compound, symmetry, case, theory, result, expt.
NaCu4S4, P-3m1, -, linear response in PBEsol, dimensionless e-ph coupling constant 0.22, -
Na6O2Te, #225, -, PBE, theoretical density 2.43 g cm⁻³; formation energy with respect to competing phases 53 meV per atom; E_coh 2.74 eV per atom, -
KVCl3, #194, -, r²SCAN, maximum atomic magnetic moment μ_max 2.38 μ_B; Js 0.00 T; ferromagnetic stabilization energy relative to the lowest competing magnetic order -159 meV per magnetic atom, -
LiBiSe2, R-3m, -, r²SCAN+D4, net magnetic moment μ 0.00 μB/atom, -
TaSiC2, #115, -, MACE-MPA-0 (machine-learned potential), bulk modulus K 154 GPa, -
wurtzite MgTe, -, -, PBE, harmonic average of the effective mass of holes over crystal directions 0.461 mₑ, -
ScAlN2, #115, -0.8% biaxial strain parallel to (001), PBEsol, "elastic modulus C33 244.3 GPa; elastic modulus C44 66.57 GPa; strain energy Es 0.929 meV per atom; average in-plane normal stress (+ tensile, − compressive) -1.506 GPa; Poisson's ratio (Hill) 0.353; polycrystalline longitudinal sound velocity 8.547 km s⁻¹", -
NaMoO2, #166, -, PBEsol, lowest zone-center optical phonon frequency (negative if imaginary) 190.8 cm-1, -
Ru2Ti3, #139, -, r²SCAN, elastic modulus C33 336.2 GPa; elastic modulus C44 90.10 GPa; Poisson's ratio (Hill) 0.276; polycrystalline longitudinal sound velocity 6.559 km s⁻¹; transverse sound velocity vt of the polycrystalline aggregate 3.648 km s⁻¹; Debye temperature (elastic) 492.5 K, -
BaU2Te6, #71, -, PBE, net magnetic moment μ 0.00 μB/atom, -
tetragonal CsN3, I4/mcm, -, the RPA on formation and cohesion (on PBEsol's orbitals), ΔEf^RPA -0.02 eV per atom; RPA cohesive energy 3.80 eV per atom, formation enthalpy -0.02569 eV/atom (thermochemical measurement)
SiGe, #187, -, HSE06@PBE, calculated electronic band gap 0.89 eV, "Si0.5Ge0.5 (alloy, amorphous): optical gap 1.45 eV (film, hydrogenated a-Si,Ge:H, about 50 at.% Ge, glow discharge, Tauc plot)"